| Crystal | Symmetry | System | Theory | Result | lab value |
|---|---|---|---|---|---|
| AlH3 | R-3c | - | PET-OMAD-S (machine-learned potential) | lowest ω_opt(Γ) (< 0 if imaginary) 273.5 cm^-1; αV/3 (300 K) 6.608 ×10⁻⁶ K⁻¹; α⊥c(300 K) -14.71 ×10⁻⁶ K⁻¹; linear thermal expansivity along c at 300 K 49.25 ×10⁻⁶ K⁻¹; macroscopic Grüneisen parameter at 300 K 0.299; Cp at 300 K 41.20 J/(mol K) | heat capacity 9.61 cal/(mol K) (hexagonal, 298.15 K, calorimetry) |
| AuLi₂Sn | F4̄3m, no. 216 | - | PBEsol | lowest ω_opt(Γ) (< 0 if imaginary) 116.3 cm^-1; αV/3 (300 K) 20.25 ×10⁻⁶ K⁻¹; macroscopic Grüneisen parameter at 300 K 1.756; Cp at 300 K 94.48 J/(mol K); absolute entropy at 298.15 K 135.68 J/(mol K) | - |
| C₄Ta₃Ti | P4/mmm, no. 123 | - | PBEsol | lowest ω_opt(Γ) (< 0 if imaginary) 115.0 cm^-1; αV/3 (300 K) 5.149 ×10⁻⁶ K⁻¹; α⊥c(300 K) 5.393 ×10⁻⁶ K⁻¹; linear thermal expansivity along c at 300 K 4.661 ×10⁻⁶ K⁻¹; macroscopic Grüneisen parameter at 300 K 1.785; Cp at 300 K 146.96 J/(mol K) | - |
| cubic F₂Sr | - | - | PBEsol | lowest ω_opt(Γ) (< 0 if imaginary) 216.5 cm^-1; αV/3 (300 K) 17.86 ×10⁻⁶ K⁻¹; macroscopic Grüneisen parameter at 300 K 1.684; Cp at 300 K 69.81 J/(mol K); absolute entropy at 298.15 K 82.08 J/(mol K) | linear thermal expansion coefficient 17.9 10⁻⁶/K (fluorite, 293 K), Grüneisen parameter 1.62 (fluorite, thermal expansion data), heat capacity 69.99 J/(mol K) (298.15 K, evaluated compilation), standard entropy 82.1 J/(mol K) (298 K) |
| Heusler HfPd2Al | Fm-3m | at 16 GPa | PBEsol | lowest ω_opt(Γ) (< 0 if imaginary) 108.7 cm^-1; αV/3 (300 K) 7.016 ×10⁻⁶ K⁻¹; macroscopic Grüneisen parameter at 300 K 1.923; Cp at 300 K 96.56 J/(mol K); absolute entropy at 298.15 K 148.80 J/(mol K) | HfPd2Al (cubic Heusler, Fm-3m) at ambient pressure: linear thermal expansion coefficient 14 10⁻⁶/K (293 to 723 K, high-temperature powder x-ray diffraction) |
| ullmannite-type PdSSb | - | - | PBEsol | lowest ω_opt(Γ) (< 0 if imaginary) 75.05 cm^-1; αV/3 (300 K) 8.745 ×10⁻⁶ K⁻¹; macroscopic Grüneisen parameter at 300 K 1.381; Cp at 300 K 71.79 J/(mol K); absolute entropy at 298.15 K 101.28 J/(mol K) | - |
| NiRuSi₂Ti | I4̄m2, no. 119 | - | PBEsol | lowest ω_opt(Γ) (< 0 if imaginary) 137.6 cm^-1; αV/3 (300 K) 8.390 ×10⁻⁶ K⁻¹; macroscopic Grüneisen parameter at 300 K 1.799; Cp at 300 K 111.35 J/(mol K); absolute entropy at 298.15 K 130.60 J/(mol K) | - |
| CuNiAl2 | Fm-3m | - | PET-OMAD-S (machine-learned potential) | lowest ω_opt(Γ) (< 0 if imaginary) 129.4 cm^-1; αV/3 (300 K) 16.99 ×10⁻⁶ K⁻¹; macroscopic Grüneisen parameter at 300 K 2.326; Cp at 300 K 93.84 J/(mol K); absolute entropy at 298.15 K 116.28 J/(mol K) | - |
| AuCu3-type Pd₃Sc | - | - | PBEsol | lowest ω_opt(Γ) (< 0 if imaginary) 140.2 cm^-1; αV/3 (300 K) 11.15 ×10⁻⁶ K⁻¹; macroscopic Grüneisen parameter at 300 K 2.155; Cp at 300 K 98.80 J/(mol K); absolute entropy at 298.15 K 138.76 J/(mol K) | - |
| YAg2In | Fm-3m | - | PBEsol | lowest ω_opt(Γ) (< 0 if imaginary) 91.78 cm^-1; αV/3 (300 K) 16.24 ×10⁻⁶ K⁻¹; macroscopic Grüneisen parameter at 300 K 2.180; Cp at 300 K 101.48 J/(mol K); absolute entropy at 298.15 K 180.40 J/(mol K) | - |
| In₂N₃Sc | P3̄m1, no. 164 | - | PBEsol | lowest ω_opt(Γ) (< 0 if imaginary) 107.1 cm^-1; αV/3 (300 K) 9.638 ×10⁻⁶ K⁻¹; α⊥c(300 K) 9.368 ×10⁻⁶ K⁻¹; linear thermal expansivity along c at 300 K 10.18 ×10⁻⁶ K⁻¹; macroscopic Grüneisen parameter at 300 K 1.955; Cp at 300 K 124.92 J/(mol K) | - |
| CdHgTe2 | R3m | - | PBEsol | lowest ω_opt(Γ) (< 0 if imaginary) 24.44 cm^-1; αV/3 (300 K) 6.001 ×10⁻⁶ K⁻¹; macroscopic Grüneisen parameter at 300 K 0.636; Cp at 300 K 98.04 J/(mol K); absolute entropy at 298.15 K 200.04 J/(mol K) | - |
| ZrW2 | Fd-3m | - | PBEsol | lowest ω_opt(Γ) (< 0 if imaginary) 134.5 cm^-1; αV/3 (300 K) 4.585 ×10⁻⁶ K⁻¹; macroscopic Grüneisen parameter at 300 K 1.429; Cp at 300 K 72.48 J/(mol K); absolute entropy at 298.15 K 100.74 J/(mol K) | - |
| w-BN | P6₃mc, no. 186 | at 16 GPa | PBE | lowest ω_opt(Γ) (< 0 if imaginary) 475.7 cm^-1; αV/3 (300 K) 1.407 ×10⁻⁶ K⁻¹; α⊥c(300 K) 1.397 ×10⁻⁶ K⁻¹; linear thermal expansivity along c at 300 K 1.429 ×10⁻⁶ K⁻¹; macroscopic Grüneisen parameter at 300 K 0.804; Cp at 300 K 15.586 J/(mol K) | BN (wurtzite (w-BN), P63mc) at ambient pressure: linear thermal expansion coefficient 2.7 10⁻⁶/K; BN (wurtzite, P63mc) at ambient pressure: linear thermal expansion coefficient 2.3 10⁻⁶/K (in the basal plane, 300 K), linear thermal expansion coefficient 2.7 10⁻⁶/K (along c, 300 K), heat capacity 16.63 J/(mol K) (298 K) |
| chalcopyrite InLiTe₂ | - | - | PBEsol | lowest ω_opt(Γ) (< 0 if imaginary) 38.30 cm^-1; αV/3 (300 K) 7.822 ×10⁻⁶ K⁻¹; macroscopic Grüneisen parameter at 300 K 0.506; Cp at 300 K 94.04 J/(mol K); absolute entropy at 298.15 K 165.64 J/(mol K) | - |
| cubic Sn₃Y | - | - | PBEsol | lowest ω_opt(Γ) (< 0 if imaginary) 76.70 cm^-1; αV/3 (300 K) 18.72 ×10⁻⁶ K⁻¹; macroscopic Grüneisen parameter at 300 K 2.225; Cp at 300 K 103.28 J/(mol K); absolute entropy at 298.15 K 192.68 J/(mol K) | - |
| AsIn₃P₂ | P3m1, no. 156 | - | PET-OMAD-S (machine-learned potential) | lowest ω_opt(Γ) (< 0 if imaginary) 42.84 cm^-1; αV/3 (300 K) 4.562 ×10⁻⁶ K⁻¹; α⊥c(300 K) 4.622 ×10⁻⁶ K⁻¹; linear thermal expansivity along c at 300 K 4.443 ×10⁻⁶ K⁻¹; macroscopic Grüneisen parameter at 300 K 0.577; Cp at 300 K 138.54 J/(mol K) | - |
| B₂CNi₂Y | I4/mmm, no. 139 | - | PET-OMAD-S (machine-learned potential) | lowest ω_opt(Γ) (< 0 if imaginary) 146.3 cm^-1; αV/3 (300 K) 6.373 ×10⁻⁶ K⁻¹; macroscopic Grüneisen parameter at 300 K 1.230; Cp at 300 K 113.58 J/(mol K); absolute entropy at 298.15 K 112.32 J/(mol K) | - |
| 6H-SiC | P63mc | - | PBEsol | lowest ω_opt(Γ) (< 0 if imaginary) 139.7 cm^-1; αV/3 (300 K) 2.292 ×10⁻⁶ K⁻¹; α⊥c(300 K) 2.246 ×10⁻⁶ K⁻¹; linear thermal expansivity along c at 300 K 2.383 ×10⁻⁶ K⁻¹; macroscopic Grüneisen parameter at 300 K 0.696; Cp at 300 K 27.32 J/(mol K) | linear thermal expansion coefficient 4.5 10⁻⁶/K (6H), linear thermal expansion coefficient 4.3 10⁻⁶/K (6H, in the basal plane), linear thermal expansion coefficient 4.7 10⁻⁶/K (6H, along c), heat capacity 26.8 J/(mol K) (6H, 300 K); SiC (phase not stated): Grüneisen parameter 0.76 (high-temperature value, thermal expansion) |
| ilmenite-type GeMgO₃ | R3̄, no. 148 | at 12 GPa | PBEsol | lowest ω_opt(Γ) (< 0 if imaginary) 210.4 cm^-1; αV/3 (300 K) 5.251 ×10⁻⁶ K⁻¹; macroscopic Grüneisen parameter at 300 K 1.170; Cp at 300 K 85.80 J/(mol K); absolute entropy at 298.15 K 64.80 J/(mol K) | GeMgO3 (R-3) at ambient pressure: linear thermal expansion coefficient 7.77 10⁻⁶/K (333 K, X-ray powder diffraction); GeMgO3 (phase not stated) at ambient pressure: standard entropy 70.5 J/(mol K) (298 K) |
| LiRhAl2 | Fm-3m | - | PET-OMAD-S (machine-learned potential) | lowest ω_opt(Γ) (< 0 if imaginary) 209.9 cm^-1; αV/3 (300 K) 12.38 ×10⁻⁶ K⁻¹; macroscopic Grüneisen parameter at 300 K 1.617; Cp at 300 K 87.36 J/(mol K); absolute entropy at 298.15 K 94.44 J/(mol K) | - |
| GaIn₂P₃ | I4̄m2, no. 119 | - | PBEsol | lowest ω_opt(Γ) (< 0 if imaginary) 61.57 cm^-1; αV/3 (300 K) 4.740 ×10⁻⁶ K⁻¹; macroscopic Grüneisen parameter at 300 K 0.642; Cp at 300 K 134.76 J/(mol K); absolute entropy at 298.15 K 182.70 J/(mol K) | - |
| S₄SnTi | I4̄, no. 82 | - | PET-OMAD-S (machine-learned potential) | lowest ω_opt(Γ) (< 0 if imaginary) 75.23 cm^-1; αV/3 (300 K) 25.39 ×10⁻⁶ K⁻¹; macroscopic Grüneisen parameter at 300 K 0.578; Cp at 300 K 135.60 J/(mol K); absolute entropy at 298.15 K 201.96 J/(mol K) | - |
| theta-TaN | P-6m2 | - | PET-OMAD-S (machine-learned potential) | lowest ω_opt(Γ) (< 0 if imaginary) 496.2 cm^-1; αV/3 (300 K) 5.427 ×10⁻⁶ K⁻¹; α⊥c(300 K) 5.958 ×10⁻⁶ K⁻¹; linear thermal expansivity along c at 300 K 4.365 ×10⁻⁶ K⁻¹; macroscopic Grüneisen parameter at 300 K 1.706; Cp at 300 K 38.70 J/(mol K) | TaN (hcp): linear thermal expansion coefficient 3.6 10⁻⁶/K; TaN (hexagonal): heat capacity 40.6 J/(mol K) (298 K); TaN (phase not stated): linear thermal expansion coefficient 3.6 10⁻⁶/K (294 to 977 K, approximate) |